Calculated properties

When Na3La2HoSe6 (C2/m) is calculated with r2SCAN+rVV10 (remark: 4f levels left out), the energy above the convex hull is 8 meV/atom and the crystal density is 5.06 g/cm^3.
When Sc2ZrZn3 (P-3m1) is calculated with r2SCAN, the formation energy from the elements is -0.36 eV/atom.
When Ti3Nb4Mo2 (C2/m) is calculated with r2SCAN, the abs. cross section per particle volume (small sphere in water, 400–700 nm) is 12 μm²/μm³ and the abs. cross section per particle volume (small sphere in water, 700–1350 nm) is 3.7 μm²/μm³.
We ran r2SCAN on Y(SeO3)Br (Pnma) and found that its a-axis hole effective mass is 3.5 mₑ, its hole effective mass along [001] is 5.6 mₑ and its b-axis hole effective mass is 8.3 mₑ.
We ran r2SCAN on the (110) surface of Ba4SrZn5 (P4/mmm) (thickness t = 8.4 Å) and found that its ⟨d_NN⟩ is 3.381 Å, its slab thickness d between the centres of the outermost atoms is 5.838 Å and its smallest interatomic separation is 3.211 Å.
We ran r2SCAN on Ag2InGa (R-3m) and found that its formation energy from the elements is 0.05 eV/atom.
We ran r2SCAN on VFeBeAl (F-43m) and found that its average V Bader charge is 0.73 e, its average Fe Bader charge is -2.94 e, its average Be Bader charge is 0.62 e and its average Al Bader charge is 1.59 e.
When SrCa3Se2S2 (I4/mmm) (face: (0 0 1)) is calculated with r2SCAN+rVV10, the average surface energy γ_avg of the Wulff particle is 0.56 J/m², the percentage of total facet area from the dominant form in the equilibrium morphology is 66 %, the particle flatness (Wulff model) is 1.02, the elongation of the Wulff shape is 1, the sphericity of the Wulff shape is 0.81 and the 5 nm particle formation energy is -2.256 eV/atom.
We ran r2SCAN + spin-orbit coupling on holes in Sn2GeF6 (P-1) and found that its S at carrier concentration 1e+18 cm⁻³ and T = 300 K is 644 uV/K, its S at carrier concentration 1e+19 cm⁻³ and T = 300 K is 446 uV/K, its S at carrier concentration 1e+20 cm⁻³ and T = 300 K is 251 uV/K and its S at carrier concentration 1e+21 cm⁻³ and T = 300 K is 77 uV/K.
We ran AM05 on Rh6GaSn (Cmmm) and found that its density of states N(E) averaged over approximately E_F ± 0.4 eV is 1.033 states/eV per atom.
When YNiGa3Al (Cmcm) is calculated with r2SCAN, the Ga 4p orbital occupancy per atom is 2.2, the occupied Ga 4p band center relative to the Fermi level is -3.73 eV, the Al 3p orbital occupancy per atom is 2.0 and the occupied Al 3p band center relative to the Fermi level is -4.09 eV.
We ran revPBE on downeyite (selenium dioxide) and found that its average volume per atom is 19.7 Å3/atom. As measured, it has a volume of 14.58 Å³/atom (139 K, diffraction).
When Sr3Pd8Au (R-3m) is calculated with r2SCAN, the computed VBM–CBM gap is 0.00 eV.
When RbYNiCl6 (P312) is calculated with r2SCAN+U+rVV10, the μ_0M_s is 0.087 T.
We ran r2SCAN on Zr2InN (P63/mmc) and found that its reflectance at 450 nm is 54 %, its reflectance at 550 nm is 56 %, its reflectance at 633 nm is 53 % and its reflectance at 650 nm is 53 %.
When C7H5Cl2NS (P21/c) is calculated with HSE06, the computed E_g (direct) is 3.82 eV and the bandgap calculated with spin–orbit coupling (SOC) is 3.79 eV.
When sodium yttrium pyrophosphate (P21) is calculated with r2SCAN, the root mean square displacement (RMSD) of Na along the crystallographic a axis at 298 K is 0.139 Å, the root-mean-square displacement of sodium atoms along b at 298 K is 0.129 Å, the r.m.s. amplitude of thermal vibration of Na along the c-axis at T = 298 K is 0.142 Å, the root mean square displacement (RMSD) of Y along the crystallographic a axis at 298 K is 0.081 Å, the root-mean-square displacement of yttrium atoms along b at 298 K is 0.097 Å and the r.m.s. amplitude of thermal vibration of Y along the c-axis at T = 298 K is 0.090 Å.
When Na2CeNpBr8 (P-1) is calculated with r2SCAN+U, the μ_0M_s is 0.14 T.
We ran PBEsol on BaIn6Pb2 (P4/mmm) and found that its formation energy from the elements is -0.13 eV/atom.
We ran PBEsol on Heusler MnFe2Si (under uniaxial strain of -1.5% in the [001] direction) and found that its computed VBM–CBM gap is 0.00 eV.
When AgAuAs2Te2 (P-1) is calculated with r2SCAN+rVV10, the bulk modulus K is 32 GPa.
When O substituting for B in RuB2 (Pmmn) (1 in 16) is calculated with PBEsol, the ΔE_sub is 0.58 eV.
When CuMg5O6 (C2/m) is calculated with r2SCAN and HSE06, the electronic dielectric constant is 3.33, the ionic part of the relative permittivity is 7.81, the n is 1.83, the double refraction is 0.066, the sub-gap reflectivity R is 0.085 and the electronic part of the polarisability (α_el) is 11.7 Å³ per formula unit.
When TiOF2 (C2221) is calculated with r2SCAN, the n (E ∥ a) is 1.858, the n (E ∥ b) is 1.803 and the index of refraction for c-polarized light is 2.089.
When CaAuAg3 (I4mm) is calculated with r2SCAN, the average volume per atom is 21.5 Å3/atom.
When the 119Sn Mössbauer spectrum of C6H10Cl6N4Sn (P21/c) is calculated with r2SCAN+rVV10, the Sn IS vs. CaSnO3 or SnO2 is 0.67 mm/s, the Sn quadrupole splitting is -0.23 mm/s, the electric field gradient V_zz at Sn is 2.80 ×10²¹ V/m² and the asymmetry parameter of the electric field gradient at Sn is 0.28.
We ran r2SCAN on CrTa6C3S6 (C2/m) and found that its product of resistivity and electron mean free path along the least favourable axis is 83.9 ×10⁻¹⁶ Ω m².
We ran r2SCAN on Ca2Pt2Bi (C2/c) and found that its magnitude of the Bi quadrupole coupling constant is 263 MHz and its position of the highest-frequency peak in the bismuth NQR spectrum is 42.9 MHz.
We ran r2SCAN on CrPt2Cu (P4/mmm) and found that its ε_2^inter(0.5 eV) is 59, its ε_2^inter(0.75 eV) is 51, its ε_2^inter(1 eV) is 45, its ε_2^inter(1.25 eV) is 29, its ε_2^inter(1.5 eV) is 31 and its ε_2^inter(2 eV) is 29.
We ran r2SCANh on L21 Pd2ZrAl and found that its unit-cell parameter a is 6.413 Å. In experiments on it, a = 6.406 Å (L2_1 Heusler, polycrystal, powder XRD).
When an Al-for-Mg substitution (AlMg) in MgZn3O4 (Cm) is calculated with HSE06, the (+/0) CTL above the VBM is 3.02 eV and the (+/0) CTL below the CBM is 0.05 eV.
We ran r2SCAN + spin-orbit coupling on BaYAgTe2Se (Cmcm) and found that its hole-band spin splitting is 0.00 meV, its valence-band spin-splitting coefficient α is 0.00 eV Å, its spin-splitting energy ΔE (CB) is 0.00 meV and its conduction band spin splitting parameter α_c is 0.00 eV Å.